PBEsol run on tetragonal Ru₂CaP₂ (I4/mmm, No. 139), in the LaRu₂P₂ lattice finished: basal-plane resistivity due to electron-phonon scattering at room temperature = 58.35 μΩ cm, e-ph resistivity at room temperature (I ∥ c) = 45.07 μΩ cm, electron-phonon coupling strength λ = 0.902, electronic mean free path at room temperature = 3.911 nm
PBEsol run on hexagonal Au₂Ba (P6/mmm, No. 191) finished: basal-plane resistivity due to electron-phonon scattering at room temperature = 15.75 μΩ cm, e-ph resistivity at room temperature (I ∥ c) = 31.26 μΩ cm, electron-phonon coupling strength λ = 0.305, electronic mean free path at room temperature = 12.63 nm
r2SCAN run on Ti2InC (P63/mmc), at 10 GPa finished: basal-plane resistivity due to electron-phonon scattering at room temperature = 7.361 μΩ cm, e-ph resistivity at room temperature (I ∥ c) = 33.40 μΩ cm, electron-phonon coupling strength λ = 0.127, electronic mean free path at room temperature = 20.08 nm; vs measured: Ti2InC (P63/mmc) at ambient pressure: resistivity 20 μΩ cm (polycrystal, 295 K)
PBEsol run on silver subfluoride (Ag2F) (P-3m1) finished: basal-plane resistivity due to electron-phonon scattering at room temperature = 10.17 μΩ cm, e-ph resistivity at room temperature (I ∥ c) = 54.99 μΩ cm, electron-phonon coupling strength λ = 0.270, electronic mean free path at room temperature = 16.86 nm; vs measured: resistivity 90.9 μΩ cm (in the basal plane, 295 K, conductivity, along metallic layers)
PBEsol run on TiZr2N3 (I4/mmm), on the lattice of HfZr2N3 finished: basal-plane resistivity due to electron-phonon scattering at room temperature = 45.77 μΩ cm, e-ph resistivity at room temperature (I ∥ c) = 73.39 μΩ cm, electron-phonon coupling strength λ = 1.796, electronic mean free path at room temperature = 2.004 nm
r2SCAN run on tetragonal Nb₂TaTi (P4mm, No. 99), in the TiTaW₂ lattice (remark: doubtful) finished: basal-plane resistivity due to electron-phonon scattering at room temperature = 36.34 μΩ cm, e-ph resistivity at room temperature (I ∥ c) = 54.78 μΩ cm, electron-phonon coupling strength λ = 1.844, electronic mean free path at room temperature = 1.393 nm
PBEsol run on purple plague (Al₂Au) (Fm3̄m, No. 225), (001) in-plane biaxial strain of -1% finished: basal-plane resistivity due to electron-phonon scattering at room temperature = 5.853 μΩ cm, e-ph resistivity at room temperature (I ∥ c) = 5.656 μΩ cm, electron-phonon coupling strength λ = 0.327, electronic mean free path at room temperature = 18.73 nm; vs measured: unstrained Al2Au (Fm-3m): resistivity 8 μΩ cm, resistivity 8 μΩ cm (295 K, quoted from Jan et al.)
r2SCAN run on tetragonal MoTa (P4/nmm, No. 129) finished: basal-plane resistivity due to electron-phonon scattering at room temperature = 5.752 μΩ cm, e-ph resistivity at room temperature (I ∥ c) = 6.756 μΩ cm, electron-phonon coupling strength λ = 0.310, electronic mean free path at room temperature = 13.07 nm